{"formula": "hexagonal yttrium disilicide (10-11)/trigonal calcium magnesium nitride (0001)", "xc": "r²SCAN+rVV10", "shortest nearest-neighbour distance across the interface [Å]": 1.74, "interface dipole Δ [eV]": 1.36}
{"formula": "molybdenum(V) fluoride", "sg": "Pbcm", "xc": "r²SCAN+U+rVV10", "average frequency weighted by the Mo partial VDOS [1/cm]": 270, "average frequency weighted by the F partial VDOS [1/cm]": 315}
{"formula": "Cs2SeI6", "sg": "Fm-3m", "xc": "r²SCAN+D3(BJ)-ATM", "remark": "doubtful", "orientationally averaged effective hole mass (harmonic average) [m_e]": 0.816}
{"formula": "C13H21NO4S", "sg": "C2", "xc": "r²SCAN+rVV10", "number of 2p electrons per carbon atom in filled states": 2.9, "barycentre of the filled part of the C 2p band referenced to the valence band edge E_v [eV]": -4.40, "number of 1s electrons per hydrogen atom in filled states": 0.7, "barycentre of the filled part of the H 1s band referenced to the valence band edge E_v [eV]": -4.99, "number of 2p electrons per oxygen atom in filled states": 4.7, "barycentre of the filled part of the O 2p band referenced to the valence band edge E_v [eV]": -3.41}
{"formula": "MnInAlTe4", "sg": "I-4", "case": "at 600 kelvin", "xc": "r²SCAN+rVV10", "median heat-carrier MFP [nm]": 40, "median group speed of heat-conducting phonon modes [km s⁻¹]": 1.6, "median heat-carrier lifetime [ps]": 22}
{"formula": "GeAsSe", "sg": "Pnna", "xc": "rev-vdW-DF2", "remark": "doubtful: the result may have an error that comes from the set-up or the analysis", "orientationally averaged effective hole mass (harmonic average) [m_e]": 0.799}
{"formula": "LaMgIn2", "sg": "Cmcm", "xc": "r2SCAN", "interband contribution to ε_2 at 0.5 eV": 42, "interband contribution to ε_2 at 0.75 eV": 34, "interband contribution to ε_2 at 1 eV": 31, "interband contribution to ε_2 at 1.25 eV": 33, "interband contribution to ε_2 at 1.5 eV": 30, "interband contribution to ε_2 at 2 eV": 22}
{"formula": "Sc4MgRhCu2", "sg": "R-3m", "xc": "r2SCAN", "interband contribution to ε_2 at 0.5 eV": 70, "interband contribution to ε_2 at 0.75 eV": 41, "interband contribution to ε_2 at 1 eV": 18, "interband contribution to ε_2 at 1.25 eV": 16, "interband contribution to ε_2 at 1.5 eV": 14, "interband contribution to ε_2 at 2 eV": 13}
{"formula": "Ba2SrBi2", "sg": "Cmc21", "xc": "r²SCAN+rVV10", "root-mean-square displacement of barium atoms along a at 298 K [Å]": 0.136, "root mean square displacement (RMSD) of Ba along the crystallographic b axis at 298 K [Å]": 0.156, "rms vibrational amplitude of barium in the c direction at 298 K [Å]": 0.183, "root-mean-square displacement of strontium atoms along a at 298 K [Å]": 0.121, "root mean square displacement (RMSD) of Sr along the crystallographic b axis at 298 K [Å]": 0.132, "rms vibrational amplitude of strontium in the c direction at 298 K [Å]": 0.168}
{"formula": "SnZnGe2O6", "sg": "R3", "xc": "TM", "remark": "doubtful: it includes the strain energy of another functional's geometry", "E_form [eV per atom]": -1.59}
{"formula": "RbBe2F5", "sg": "C2", "case": "free holes", "xc": "r²SCAN with spin–orbit coupling", "remark": "The holes are so heavy that they may hop rather than move in bands, which the calculation assumes", "900 K Seebeck coefficient when doped to 1e+18 carriers per cubic centimeter [μV/K]": 915, "900 K Seebeck coefficient when doped to 1e+19 carriers per cubic centimeter [μV/K]": 717, "900 K Seebeck coefficient when doped to 1e+20 carriers per cubic centimeter [μV/K]": 518, "900 K Seebeck coefficient when doped to 1e+21 carriers per cubic centimeter [μV/K]": 320}
{"formula": "LaFe2Si", "sg": "P63/mmc", "xc": "PET-OMat-S (machine-learned potential)", "remark": "without LO-TO splitting", "highest Γ-point phonon frequency [1/cm]": 402}
{"formula": "Mg3Hf2ZrN6", "sg": "C2/m", "xc": "r2SCAN", "rms atomic displacement of magnesium per Cartesian direction at 298 K [Å]": 0.073, "rms atomic displacement of hafnium per Cartesian direction at 298 K [Å]": 0.054, "rms atomic displacement of zirconium per Cartesian direction at 298 K [Å]": 0.056, "rms atomic displacement of nitrogen per Cartesian direction at 298 K [Å]": 0.061}
{"formula": "SiO2 on Si(001), graded model", "xc": "r²SCAN with dielectric-dependent hybrid r²SCAN band edges", "remark": "the glass was annealed by switching bonds; doubtful; this method missed its lab check", "internal photoemission threshold [eV]": 4.26}
{"formula": "PdP", "sg": "P63/mmc", "xc": "r2SCAN", "E_form [eV per atom]": -0.27}
{"formula": "chalcopyrite zinc silicon diarsenide", "xc": "r²SCAN shifted to the HSE06 gap", "n(E ⊥ c) at 589 nm": 3.75, "RI at 589 nm (along c)": 3.82, "experiment": "refractive index 3.2593 (at 1600 nm, in the basal plane, 298 K), refractive index 3.2074 (at 10000 nm, along c)"}
{"formula": "magnesium orthogermanate", "sg": "I-42d", "xc": "r2SCAN", "bulk modulus B_0 [GPa]": 99, "experiment": "Mg2GeO4 (Pnma): bulk modulus 120 GPa (Brillouin spectroscopy)"}
{"formula": "41.9Al2O3·29.1La2O3·29.1BaO glass", "xc": "r²SCAN+rVV10", "remark": "a learned potential made the glass", "isochoric specific heat capacity from harmonic phonons at 500 K [kJ/(kg K)]": 0.500, "isochoric specific heat capacity from harmonic phonons at 600 K [kJ/(kg K)]": 0.518}
{"formula": "Sn15Ge12Se73 glass", "xc": "r²SCAN+rVV10", "remark": "a learned potential made the glass", "ρ [g/cm³]": 4.568, "elastic modulus (E) [GPa]": 16.929, "mean coordination": 2.563, "avg. bond length [Å]": 2.469, "formation energy per atom (E_form) [eV per atom]": -0.188}
{"formula": "CaY2F8", "sg": "C2/m", "xc": "r²SCAN with spin–orbit coupling", "valence-band spin splitting [meV]": 0.00, "k-linear spin-splitting coefficient of the valence band [eV Å]": 0.00, "conduction-electron spin splitting [meV]": 0.00, "spin-splitting parameter α of the conduction band [eV Å]": 0.00}
{"formula": "C7H4NiO2S7", "sg": "C2/c", "case": "at 4 GPa", "xc": "MACE-MPA-0+D3(BJ) (machine-learned potential)", "remark": "without LO-TO splitting", "highest Γ-point phonon frequency [1/cm]": 3152}
{"formula": "BaSeF", "sg": "C2/m", "xc": "r2SCAN", "mass density [g/cm³]": 5.13, "E_hull (compound itself excluded from the hull) [meV atom⁻¹]": 84, "E_coh per atom [eV per atom]": 4.63, "DOS at E_F [per eV per atom]": 0.09}
{"formula": "Hf5S8", "sg": "R-3m", "xc": "r2SCAN", "axial strain ε_a (%) at a volume strain of 1%": 0.27, "percent change in lattice parameter c per 1% change in volume": 0.46}
{"formula": "CaSb", "sg": "P63/mmc", "xc": "r2SCAN", "E_form [eV per atom]": -1.10}